Simulation summary

When CdCs$_3$H$_5$ in I4/mcm is calculated with r2SCAN+rVV10, the volume is 23.7 Å³/atom. We ran DFT-PBEsol on AlCuRu$_2$ in Fm-3m and found that its volume is 12.8 Å³/atom. When VF$_2$ in I4$_1$/amd is calculated with DFT-r2SCAN, the volume is 15.2 Å³/atom. As measured, VF2 (P42/mnm) has a volume of 12.44 Å³/atom (diffraction). When NaNbS2 in P63/mmc (-1% uniaxial strain along [0001]) is calculated with PET-OMat-S+D3(BJ) (machine-learned potential), the volume is 17.3 Å³/atom. Experimentally, unstrained NaNbS2 (P63/mmc) has a volume of 17.81 Å³/atom (diffraction). We ran MACE-MPA-0+D3(BJ) (machine-learned potential) on GaBP2 in P3m1 (+3% biaxial strain in the (0001) plane) and found that its volume is 15.8 Å³/atom. We ran r2SCAN+rVV10 on AgZrTe5 in Cmcm and found that its volume is 31.8 Å³/atom. We ran DFT-r2SCAN on VBaS$_3$ in C2/c and found that its volume is 23.2 Å³/atom. In experiments on VBaS3 (P63/mmc), the volume is 22.06 Å³/atom (diffraction). We ran DFT (LDA) on B1 RbH and found that its volume is 24.2 Å³/atom. Experimentally, it has a volume of 27.35 Å³/atom (298 K, diffraction). When CdHgCa in P-6m2 is calculated with DFT-r2SCAN, the volume is 25.4 Å³/atom. When Zn$_2$AgIr$_2$B$_2$ in I4/mmm is calculated with DFT-r2SCAN, the volume is 12.4 Å³/atom. When BeZnAl6As8 in P3m1 is calculated with DFT-r2SCAN, the volume is 22.1 Å³/atom. We ran DFT-HSE06 on CuGaGe2P4 in I-42m and found that its volume is 19.5 Å³/atom.